Within r²SCAN, NaI in Fm-3m is found to have a volume of 33.7 Å³/atom. In the lab, it shows a volume of 33.90 Å³/atom (diffraction).
Li8 O9 V2 in #2 was studied in r²SCAN, where its volume equals 10.4 Å³/atom.
Gd3InSi in Cmmm was studied in r²SCAN, where its volume equals 27.0 Å³/atom.
Li1 Rh2 Si2 in #127 was studied in GGA-PBE, where its volume equals 13.6 Å³/atom.
Within r2SCAN+U, O3 Pb1 V1 in #62 is found to have a volume of 11.8 Å³/atom. As measured, O3 Pb1 V1 (P4mm) has a volume of 13.53 Å³/atom (300 K, diffraction).
Within r2SCAN+U, inverse spinel nickel aluminate in #74 is found to have a volume of 9.4 Å³/atom.
Within r²SCAN, Ba1 Li1 O4 Ta1 in #82 is found to have a volume of 16.6 Å³/atom.
Within r2SCAN+U, Ag2 F15 V2 in #2 is found to have a volume of 15.6 Å³/atom.
Within GFN1-xTB (tight binding), anatase titanium dioxide (+4.5% biaxial strain in the (110) plane) is found to have a volume of 10.8 Å³/atom. Experiment gives unstrained TiO2 (I41/amd) a volume of 11.37 Å³/atom (298 K, diffraction).
Within SevenNet-l3i5 (machine-learned potential), Al1 C1 Nb1 W1 in #187 is found to have a volume of 14.2 Å³/atom.
Within SevenNet-l3i5+D3(BJ) (machine-learned potential), In1 N4 Sc3 in #12 (+0.8% biaxial strain in the (100) plane) is found to have a volume of 11.7 Å³/atom.
Within r²SCAN, Ir1 Rh1 Sc2 in #123 is found to have a volume of 16.6 Å³/atom.
Within GGA-PBE, B1 Ga1 In1 P3 in #156 is found to have a volume of 19.6 Å³/atom.
α-boron in #166 was studied in optB86b-vdW, where its volume equals 7.2 Å³/atom. Experiment gives it a volume of 7.32 Å³/atom (diffraction).
Al1 K1 O6 Si2 in #4 was studied in r²SCAN, where its volume equals 15.0 Å³/atom. In the lab, Al1 K1 O6 Si2 (I41/a) shows a volume of 14.43 Å³/atom (diffraction).
Within HSE, gamma-CuBr in F-43m is found to have a volume of 23.5 Å³/atom. When it is measured, the volume is 23.09 Å³/atom (diffraction).
Within GGA-PBEsol, Hf1 N2 Ta1 in #164 is found to have a volume of 11.2 Å³/atom.
Within r2SCAN+rVV10, Cl1 N1 Zn2 in #33 is found to have a volume of 16.4 Å³/atom.
Within r²SCAN, Ir1 Mg1 Sn1 in #216 is found to have a volume of 20.2 Å³/atom.
Within r2SCAN+rVV10, K1 N1 Nb2 O3 in #25 is found to have a volume of 14.7 Å³/atom.
Within r²SCAN, Cr1 Fe2 Pt1 in #123 is found to have a volume of 13.2 Å³/atom.
Within GGA-PBEsol, ZnGeN2 (zinc germanium nitride) in #166 (+1.2% biaxial strain in the (0001) plane) is found to have a volume of 9.7 Å³/atom. Experiment gives unstrained ZnGeN2 (Pna21) a volume of 11.40 Å³/atom (diffraction).
P2 Sr2 Zn1 in #139 was studied in r²SCAN, where its volume equals 29.7 Å³/atom.
Hg4(BF4)F in P1 was studied in optB86b-vdW, where its volume equals 20.3 Å³/atom.
Within r2SCAN+rVV10, NaCl-type lanthanum monoxide is found to have a volume of 16.9 Å³/atom.
Ni2RhPtZn4 in I4/mmm was studied in r²SCAN, where its volume equals 12.6 Å³/atom.
Within r2SCAN+rVV10, K2 Mo5 O15 in #12 is found to have a volume of 13.7 Å³/atom.
Au1 F5 Fe1 in #2 was studied in r2SCAN+U, where its volume equals 14.2 Å³/atom.
Within r²SCAN, Ba1 N1 Na3 Sr1 in #164 is found to have a volume of 35.7 Å³/atom.
Within r²SCAN, NaSb in P21/c is found to have a volume of 29.8 Å³/atom. Experimentally, it has a volume of 29.80 Å³/atom (diffraction).
Within r²SCAN, Ba5 Fe2 O6 Po2 in #139 is found to have a volume of 21.5 Å³/atom.
Bi1 Cl5 Hg4 Se2 in #14 was studied in r2SCAN+rVV10, where its volume equals 28.8 Å³/atom.